Computed values

aluminum-doped 4H-SiC with a doping concentration of 10^17.8 cm⁻³, annealed at 1200 °C after growth at 1500 °C, an anion share of 0.1 and a hydrogen pressure of 10^−1 bar by r2SCAN (remark: hydrogen from H2 or its compound with the anion, whichever gives it the lower chemical potential; in holes, at the solubility limit) → log10 of the doping limit in cm⁻³ 19.02
CsReO2F4 (space group Cm) by r2SCAN+rVV10 → ρ 5.04 g/cc, energy relative to competing phases 10 meV per atom, atomization energy per atom 4.74 eV atom⁻¹
Cs2Pd2Pt (space group No. 156) by r2SCAN → E_f -0.1 eV atom⁻¹
Ca3AsSb (space group Pmm2), -1% biaxial strain in the (001) plane by PBE (remark: doubtful) → average ε∞ 6.707, n_avg (long-wavelength limit, mean over directions) 2.590
RhTeI (space group No. 156) by r2SCAN+rVV10 → energy cost of exfoliation per unit area (ΔE_exf) 17.4 meV/Å^2
Ag2FeO3 (space group No. 12) by r2SCAN+U → largest site-resolved magnetic moment 3.98 Bohr magnetons, magnetization 0.00 T, energy by which FM order is favored over the best competing order -26 meV per magnetic atom
chromium(II) fluoride (space group No. 140), transition: Néel by PBE force theorem, Monte Carlo → T_N (magnetic force theorem) 509 K [measured: CrF2 (distorted rutile, P21/c): Néel temperature = 53 K (neutron diffraction)]
Ge2SiTe3 (space group No. 156) by r2SCAN → maximum eigenvalue of the hole effective-mass tensor 0.21 m₀, valence-band DOS effective mass 0.80 m₀, splitting between the top two valence bands at the VBM 0.91 eV, minimum energy spacing between the highest and second-highest valence bands near the band edge 0.41 eV, Nv*K* (electrons) 7.3
InGeP (space group Imm2) by r2SCAN → volume per atom 25 Å^3/atom
HfRh3 (space group No. 221) by r2SCAN → bulk modulus B0 240 GPa
1T-titanium disulfide by r2SCAN+rVV10 → ρ 3.22 g/cc, energy relative to competing phases -27 meV per atom, atomization energy per atom 5.20 eV atom⁻¹ [measured: density = 3.21 g/cm³ (polycrystal), cohesive energy = 4.94 eV per atom (heats of formation)]
dibarium nitride (space group No. 166), -1.2% equibiaxial strain in (0001) by MACE-MPA-0 (machine-learned potential) → volume per atom 35 Å^3/atom [measured: unstrained Ba2N (R-3m): volume = 35.03 Å³/atom (293 K, diffraction)]
In4TeSe2S (space group No. 6), 2D sheet, 1-layer by PBE+D3(BJ) → cleaving energy 0.3 J/m^2
BiCu2SbSe4 (space group No. 31) by r2SCAN → theoretical E_gap 0.3 eV
Na2InPb (space group P4/mmm) by r2SCAN+rVV10 → net spin moment 0.0 μ_B/atom
MgZnO2 (space group No. 115) by PBEsol → bulk modulus B0 133 GPa
Li3Pt3H4 (space group No. 164) by r2SCAN → volume per atom 10 Å^3/atom
Heusler LuCu2In by r2SCAN → net spin moment 0.0 μ_B/atom
WMoO6 (space group Amm2), sheet, 2 layers by rev-vdW-DF2 → cleaving energy 0.3 J/m^2
BaOs2Si2 (space group No. 139) by r2SCAN → net spin moment 0.0 μ_B/atom
beta-lithium nitride by PBEsol → C13 16.87 GPa, C33 183.3 GPa, C44 43.80 GPa, VRH Poisson's ratio 0.217, vL (polycrystal) 8.849 km/s, S-wave velocity of the polycrystalline material 5.317 km/s
La3Si2 (space group No. 127) by r2SCAN → ρ 5.55 g/cc, energy relative to competing phases 12 meV per atom, atomization energy per atom 4.93 eV atom⁻¹, density of states at the Fermi energy 0.80 per eV per atom [measured: density = 5.633 g/cm³ (X-ray)]
SrZnOSe (space group No. 186) by r2SCAN (remark: without LO-TO splitting) → maximum zone-center phonon frequency (no LO-TO splitting) 604 cm^-1
LaNiZn2 (space group Cmcm) by PBE → volume per atom 19 Å^3/atom